Simulation summary

| compound | symmetry | case | theory | remark | result | measured |
|---|---|---|---|---|---|---|
| ScZr$_4$As$_5$ | Immm | - | r2SCAN | - | electric field gradient (EFG) V$_{zz}$ at scandium nuclei -0.36 ×10²¹ V/m²; electric field gradient asymmetry η at the scandium nucleus 0.93; abs(C$_Q$) for Sc 1.91 MHz; highest zero-field quadrupole resonance frequency of the Sc nuclei 0.370 MHz | - |
| Sr$_2$Ir$_3$CuGa$_4$ | P$\bar{4}$m2 | Ca incorporated on the Sr sublattice, dopant: Ca, 25% | optB88-vdW | - | density of states within about 0.4 eV of the Fermi energy 0.464 states/eV per atom | - |
| silicon | C2/m | under 1 GPa pressure | PBEsol | without LO-TO splitting | highest Γ-point phonon frequency 538 cm-1 | Si (diamond cubic, Fd-3m) at ambient pressure: highest zone-centre phonon = 520 cm⁻¹ (single crystal, micro-Raman) |
| LiUSnS$_4$ | Imma | - | r²SCAN+rVV10 | - | formation energy from the elements -1.21 eV per atom | - |
| Nb6VIn | Pm-3 | - | r2SCAN | - | slope of ln(magnetic moment) vs. ln(volume) 3.92; modulus of hydrostatic compression 166 GPa | - |
| Hf$_3$ZnC$_2$ | P6$_3$/mmc | - | r2SCAN | metallic, and in good metals electrons carry most of the heat | K/G 1.49; longitudinal wave velocity 5.05 km/s; speed of sound (transverse waves) 3.00 km/s; average sound velocity 3.33 km/s; Debye temperature θ$_D$ 401 K; κ$_L$,min 1.0 W/m-K | - |
| Rb2NiPt2S4 | Fmmm | - | r²SCAN+rVV10 | - | m$_e$* along c 0.80 mₑ; electron effective mass along the b axis 2.1 mₑ; electron effective mass along the a axis 3.0 mₑ | - |
| Lu$_3$Ga$_2$Al$_2$N$_7$ | R3m | - | HSE06 | - | theoretical direct gap E$_g$,dir 2.201 eV; hole effective mass (harmonic mean over directions) 0.433 mₑ | - |
| tetragonal GeO$_2$(110) grown on cubic RbAu(110) | - | - | r²SCAN+rVV10 with HSE06 band edges | - | barrier height for holes going from GeO$_2$ to RbAu -4.07 eV; barrier height for electrons going from RbAu to GeO$_2$ -0.50 eV | - |
| Ba$_2$Cu$_3$O$_4$F$_2$ | I4/mmm | - | r2SCAN | - | Ba RMS displacement per axis at 298 K 0.108 angstrom; Cu RMS displacement per axis at 298 K 0.097 angstrom; O RMS displacement per axis at 298 K 0.126 angstrom; F RMS displacement per axis at 298 K 0.147 angstrom | - |
| quartz (silica) | P3$_2$21 | Ga incorporated on the Si sublattice complexed with Mg incorporated on the Si sublattice | r2SCAN | the host may rearrange around Mg_Si(0) | association energy for Ga$_{\mathrm{Si}}^{0}$ + Mg$_{\mathrm{Si}}^{0}$ -> (Ga$_{\mathrm{Si}}$–Mg$_{\mathrm{Si}}$)$^{0}$ (energy released on pairing) 1.68 eV; association energy for Ga$_{\mathrm{Si}}^{-1}$ + Mg$_{\mathrm{Si}}^{0}$ -> (Ga$_{\mathrm{Si}}$–Mg$_{\mathrm{Si}}$)$^{-1}$ (energy released on pairing) 0.75 eV | - |
| NiTaO$_4$ | I4$_1$md | - | r²SCAN+U | - | single-crystal elastic constant C11 372 GPa; single-crystal elastic constant C12 33.3 GPa; single-crystal elastic constant C13 136 GPa; single-crystal elastic constant C33 378 GPa; single-crystal elastic constant C44 100 GPa; single-crystal elastic constant C66 37.3 GPa | - |
| Ba$_2$GeO$_2$S$_2$ | P2$_1$/m | n-type carriers | HSE06 with spin–orbit coupling | - | Seebeck coefficient at 300 K and a carrier concentration of 1e+18 cm⁻³ -440 μV/K; Seebeck coefficient at 300 K and a carrier concentration of 1e+19 cm⁻³ -246 μV/K; Seebeck coefficient at 300 K and a carrier concentration of 1e+20 cm⁻³ -89 μV/K; Seebeck coefficient at 300 K and a carrier concentration of 1e+21 cm⁻³ -32 μV/K | - |
| Ba$_3$InBi | C2/m | - | r²SCAN+rVV10 | - | avg. Bader vol. (Ba) 33.4 Å^3; avg. Bader vol. (In) 51.8 Å^3; avg. Bader vol. (Bi) 57.9 Å^3 | - |
| Li4HoSc3Se8 | R-3m | - | r²SCAN shifted to the HSE06 gap | - | ordinary refractive index at 589 nm 2.92; n$_c$(589 nm) 2.66 | - |
| Ni2ScO3 | P21/m | - | r²SCAN+U | - | formation energy from the elements -2.04 eV per atom | - |
| CuMnHfS$_4$ | Imma | - | r2SCAN | - | S 3p-band center vs. E$_F$ (occupied states) -3.57 eV | - |
| LiGaTi$_2$O$_6$ | C2/m | - | r2SCAN | - | net spin moment 0.00 μ_B/atom | - |
| Mn3Al4 | Immm | - | r²SCAN+DMFT at 600 K with a fixed double counting | - | share of the density of states projected onto magnetic ions at the poorer gap edge in dynamical mean-field theory (0 if there is no gap or a wide band sets it) 0.00 %; mean long-time local moment on manganese in dynamical mean-field theory 2.06 μB | - |
| MoAlB$_4$ | Immm | - | r2SCAN | - | Fermi-level density of states 0.27 per eV per atom | - |
| Ba2In6Ge3 | P-62m | - | r2SCAN | - | product of resistivity and electron mean free path along the least favourable axis 27.7 ×10⁻¹⁶ Ω m² | - |
| YCuSe$_2$ | P3m1 | - | r2SCAN | - | powder SHG coefficient 24.6 pm/V; largest nonlinear optical coefficient d with fundamental and second harmonic polarised in the same direction 52.3 pm/V; nonlinear optical Miller delta δ$_M$ 0.057 pm/V | - |
| BaY2CuO5 | Pnma | (011) surface, ending in Cu over 2 O | r2SCAN | - | site-projected magnetic moment of the outermost Cu atoms 0.50 μB | - |
| CsZnSbTe$_3$ | Cmcm | - | r²SCAN+rVV10 | - | real part of the dielectric constant at a wavelength of 633 nm 12; ε″(633 nm) 4.5 | - |